Calculated properties

1. rhombohedral ScGaN₂ (space group R3̄m, rhombohedral), +2% biaxial strain in the (0001) plane, other dimensions held: DFT-LDA calculated smallest direct gap 2.568 eV
2. alpha-palladium(II) chloride: HSE06+D3 calculated Eg^dir 2.89 eV, density 4.33 g/cm³, signed distance to the hull of all other phases (positive above) 18 meV atom⁻¹ [measured: density = 4 g/cm³ (rhombic)]
3. monoclinic bismuth bromide (space group C2/m, monoclinic): r2SCAN meta-GGA high-frequency dielectric constant ε∞ (r2SCAN) 4.56
4. orthorhombic germanium monosulfide, freestanding sheet, 3 layers: PBE0@PBE E_vac − E_CBM 2.98 eV [measured: GeS (Pnma): surface electron affinity = 4.11 eV (photoemission ionisation energy minus band gap)]
5. tetragonal IrAgNiAl₃ (space group P4mm, tetragonal): r2SCAN meta-GGA phonon resistivity ρph perpendicular to c at T = 300 K 9.677 μΩ-cm, ρc (phonon-limited, 300 K) 9.838 μΩ-cm, electron-phonon mass enhancement parameter λ 0.268, electron MFP at 300 K 19.80 nm
6. orthorhombic VBr₄F (space group Fmm2, orthorhombic): r²SCAN+D4 density 3.42 g/cm³, signed distance to the hull of all other phases (positive above) 90 meV atom⁻¹
7. ScSbTe₃, freestanding sheet: r²SCAN+D3(BJ) (remark: doubtful) ionization potential (IP) 4.64 eV
8. tetragonal Sr₃Cu₂Fe₂O₅S₂ (space group I4/mmm, tetragonal): r2SCAN meta-GGA E_f -1.96 eV/atom